DFT results

- CrV3 (space group Fm-3m): DFT (PBEsol) (remark: doubtful) energy of mixing from V and Cr in the Im-3m structure -33.98 meV/atom
- Co2HfSc (space group Pm-3m): DFT (PBEsol) (remark: doubtful: it includes the strain energy of another functional's geometry) energy relative to the Fm-3m order -3.906 meV/atom
- CsSi (space group I41/acd): DFT (PBE) hole mass (harmonic mean over directions) 1.161 m_e
- SnAl2 (space group Fm-3m): DFT (PBEsol) lowest optical phonon at the zone centre (negative if imaginary) 174.1 cm⁻¹
- Rh2As (space group Pnma), compare: structure: DFT-LDA calculated band gap in LDA 0.00 eV
- NiTe2 (nickel ditelluride) (space group C2/c): HSE06 hybrid DFT calculated band gap 0.9 eV; vs experimental value: NiTe2 (P-3m1): band gap = 0 eV (a metal, no gap)
- Cs2MnAuF8 (space group C2/m): r2SCAN+U+rVV10 largest atomic moment 3.21 μB, magnetisation 0.00 T, lead of parallel spins over the best other order -7 meV per magnetic atom
- YGaN2 (space group P-4m2), at 5 GPa: DFT (PBEsol) calculated smallest direct gap 1.894 eV